First-principles data

crystal  symmetry  case  functional  result  experiment
DyPt2Ga2  P4/nmm  -  r²SCAN, quasi-harmonic to first order, at constant pressure, with the electrons' part, if any  heat capacity at constant pressure at 300 K (r2SCAN) 124.0 J/(mol K)  -
Ag$_{2}$Y  I4/mmm, tetragonal  -  DFT-PBEsol  entropy at 298.15 K 128.67 J/(mol K)  -
V$_{16}$Ta$_{5}$Zr$_{3}$  P$\bar{4}$3m, cubic  -  PBEsol, harmonic, at constant volume  harmonic lattice specific heat at 298 K computed with the PBEsol functional 559 J/(mol K)  -
NiRuTiSi$_{2}$  I$\bar{4}$m2, tetragonal  -  PET-OMAD-S (machine-learned potential)  lowest optical phonon frequency at Γ (imaginary shown as negative) 131.2 cm-1; isotropically averaged linear thermal expansion coefficient (TEC) at 300 K 8.977 10⁻⁶/K; average Grüneisen parameter at 300 K 1.857; heat capacity at 300 K under constant pressure 109.50 J/(mol K); entropy at 298.15 K 130.20 J/(mol K)  -
Li2TaP2  P-3m1  -  PBEsol, harmonic, at constant volume  harmonic lattice specific heat at 298 K computed with the PBEsol functional 104.0 J/(mol K)  -
PtAg$_{3}$  Pm$\bar{3}$m, cubic  -  DFT-PBEsol  isotropically averaged linear thermal expansion coefficient (TEC) at 300 K 13.29 10⁻⁶/K; average Grüneisen parameter at 300 K 2.423; heat capacity at 300 K under constant pressure 100.40 J/(mol K); entropy at 298.15 K 160.56 J/(mol K)  -
PtPdGe$_{2}$Se$_{2}$  P2$_{1}$, monoclinic  -  a learned potential, harmonic, at constant volume, on a structure that the potential relaxed and DFT didn't  constant-volume heat capacity C$_{V}$ at 298 K (MLIP, harmonic approximation) 139.2 J/(mol K)  -
barium metatantalate (BaTa$_{2}$O$_{6}$)  Fm$\bar{3}$m, cubic  -  PET-OMAD, quasi-harmonic to first order, at constant pressure (on a structure that the potential relaxed and DFT didn't)  constant-pressure heat capacity at 300 K from a machine-learning potential 180.0 J/(mol K)  -
CaCd2As2  P-3m1  -  DFT-PBEsol  entropy at 298.15 K 200.25 J/(mol K)  -
rock-salt ScS  Fm-3m  at 5 GPa  PET-OMAD-S (machine-learned potential)  isotropically averaged linear thermal expansion coefficient (TEC) at 300 K 10.44 10⁻⁶/K; average Grüneisen parameter at 300 K 1.774; heat capacity at 300 K under constant pressure 44.32 J/(mol K); entropy at 298.15 K 47.22 J/(mol K)  -
NaCl-type rubidium bromide (RbBr)  -  -  DFT-PBE  isotropically averaged linear thermal expansion coefficient (TEC) at 300 K 44.16 10⁻⁶/K; average Grüneisen parameter at 300 K 1.659; heat capacity at 300 K under constant pressure 52.72 J/(mol K); entropy at 298.15 K 111.52 J/(mol K)  linear thermal expansion coefficient = 37.7 10⁻⁶/K (300 K), Grüneisen parameter = 1.37 (298.15 K, thermodynamic), heat capacity = 52.8 J/(mol K) (298.15 K), standard entropy = 110 J/(mol K) (298 K)
AlGa$_{2}$Sb$_{3}$  P3m1, trigonal  -  DFT-PBEsol  entropy at 298.15 K 222.06 J/(mol K)  -